Computed values

Experimentally, NbO6Sr2Yb (P21/c) has a volume of 13.83 Å³/atom (295 K, diffraction). When NbO6Sr2Yb in #14 is calculated with revPBE, the volume is 14.5 Å³ per atom.

We ran r2SCAN+SOC on MgPt2 in #189 and found that its volume is 15.4 Å³ per atom.

We ran PET-OMAD-S+D3(BJ) (machine-learned potential) on NbSe2I2 in C2/m (remark: doubtful: it relaxed to a cell whose proportions differ from the given one's by over 8%) and found that its volume is 26.3 Å³ per atom.

We ran MS-PBEl on Al3Bi2P in #123 and found that its volume is 21.3 Å³ per atom.

We ran r²SCAN on O40Sc15Sr16Tl in #8 and found that its volume is 14.6 Å³ per atom.

We ran PET-OMat-S (machine-learned potential) on AsB2Sb in #115 and found that its volume is 16.1 Å³ per atom.

We ran r²SCAN on Ca8GaGe2 in C2/m and found that its volume is 30.6 Å³ per atom.

When Ag5HfMg4 in #123 is calculated with PBEsol, the volume is 17.9 Å³ per atom.

We ran HSE06 on Be8Cd7P32PbSn16 in #81 and found that its volume is 22.7 Å³ per atom.

We ran MACE-MPA-0 (machine-learned potential) on HfIr2Sc in #221 and found that its volume is 17.3 Å³ per atom.

We ran r²SCAN on AgBa6Sr2 in #187 and found that its volume is 59.0 Å³ per atom.

We ran PBEsol on O2SeY2 in #164 and found that its volume is 16.9 Å³ per atom.

We ran SevenNet-l3i5 (machine-learned potential) on Lu2O5Zr in #63 and found that its volume is 15.2 Å³ per atom.

We ran r2SCAN+rVV10 on CdSeTe4Zn4 in #44 and found that its volume is 28.1 Å³ per atom.

When TlYSnBr6 in P-31c is calculated with r2SCAN+rVV10, the volume is 36.4 Å³ per atom.

When In3SSe in #10 is calculated with LDA, the volume is 24.2 Å³ per atom.

We ran PBEsol on Fe4N3 in #139 (spins alternating (100) planes) and found that its volume is 8.5 Å³ per atom.

When Be4CrIr in #216 is calculated with r²SCAN, the volume is 9.5 Å³ per atom.

We ran rVV10 on HfMoS2Te2 in #187 and found that its volume is 24.3 Å³ per atom.

We ran r²SCAN on AsCNbV in #186 and found that its volume is 13.1 Å³ per atom.

When Pd5Pt5Ta2 in #12 is calculated with r²SCAN, the volume is 15.3 Å³ per atom.

We ran PBEsol on Mg7S2Se2Te3 in #12 and found that its volume is 21.8 Å³ per atom.

We ran r²SCAN on Cd6Se5Te in #1 and found that its volume is 26.5 Å³ per atom.

When VIr (Cmmm) is measured, the volume is 13.67 Å³/atom (diffraction). We ran PBEsol on α-VIr in Cmmm and found that its volume is 13.4 Å³ per atom.